DFT results

When Al4Ca2Pt3Zn in P-4m2 is calculated with r²SCAN, the volume is 18.7 Å³ per atom.
When CFe2SnW in P4/mmm is calculated with GGA-PBEsol, the volume is 12.6 Å³ per atom.
When C10H6Se2 in P-1 (ε_biax = -1% in the (001) plane) is calculated with rVV10, the volume is 11.4 Å³ per atom. In the lab, unstrained C10H6Se2 (P-1) shows a volume of 12.25 Å³/atom (298 K, diffraction).
When PdCrO4 in Cmmm is calculated with r²SCAN, the volume is 10.0 Å³ per atom.
We ran OFR2 on AlPd2 in Pnma and found that its volume is 14.2 Å³ per atom.
When MnO6PtTi in P-31c is calculated with r²SCAN+U, the volume is 9.9 Å³ per atom.
When TiIr2O6 in P21/c is calculated with r²SCAN, the volume is 10.5 Å³ per atom.
We ran r²SCAN on a random alloy of W0.233Mo0.767C in P-6m2 and found that its volume is 10.4 Å³ per atom.
When Cs4P2Zn in R-3m is calculated with r²SCAN, the volume is 43.2 Å³ per atom.
When Al3Nb4 in P6/mmm is calculated with r²SCAN+SOC, the volume is 16.8 Å³ per atom.
When B2CLa in R-3m is calculated with r²SCAN, the volume is 13.0 Å³ per atom.
We ran r²SCANh on Ba15MgO40Te8 in P1 and found that its volume is 15.5 Å³ per atom.